Compound	Symmetry	System	Functional	Formation energy [eV per atom]	experiment
monoclinic SrAgO2	C2/m	-	r²SCAN	-1.7	-
hexagonal MgNb2B6	P6/mmm	-	PET-MAD-S 1.6 (machine-learned potential)	-0.6	-
cubic Ti3Ga	Pm-3n	-	LDA	-0.4	-
Nd2PtCu	Amm2	-	PET-OMat-S (machine-learned potential)	-0.7	-
orthorhombic Li2CaI4	Cmmm	-	r2SCAN+rVV10	-1.6	-
monoclinic Sn2Si3Ge3	Cm	-	vdW-DF3-opt1	0.1	-
ZrTiO4	Pca21	-	r²SCAN	-3.5	ZrTiO4 (alloy, Pbcn): formation enthalpy = -2024 kJ/mol (298 K, oxide-melt solution calorimetry)
MnFe4SiB2	I4/mcm	-	r²SCAN	-0.3	-
tetragonal TaNbIr4Al6	I4/mmm	-	r²SCAN	-0.8	-
Cu2CdSi0.625Ge0.375S4	Pmn21	configurationally random alloy	r²SCAN	-0.6	-
monoclinic Si2TeS3	Cm	-	rVV10	-0.5	-
rhombohedral CaMgTi2O6	R3	-	r²SCAN	-3.3	-
β-antimony tetroxide	-	-	r²SCAN	-1.5	Sb2O4 (phase not stated): formation enthalpy = -895 kJ/mol (298 K)
InB3AsSb3	P3m1	-	r2SCAN+SOC	0.3	-
tetragonal Na2ZnOTe	P4/mmm	-	GGA-PBEsol	-0.9	-
rhombohedral Cs3Ac3PaS8	R-3m	-	r2SCAN+rVV10	-2.1	-
TaV2O6	P41	-	r2SCAN+U	-2.8	-
trigonal Rb2KAt3	P-3m1	-	GGA-PBEsol	-1.4	-
monoclinic KBa2V2F11	C2/m	-	r2SCAN+U	-3.6	-
monoclinic Sc4As2Se3	C2/m	-	BEEF-vdW	-1.4	-
C9H18N4O5	P21	-	r2SCAN+rVV10	-0.5	-
tetragonal TaCo2Ni	P4/mmm	-	HSE06	-0.1	-
Cs2CrS3	Cmce	-	r2SCAN+rVV10	-1.2	-
orthorhombic La2PtCuSn4	Amm2	-	r²SCAN	-0.8	-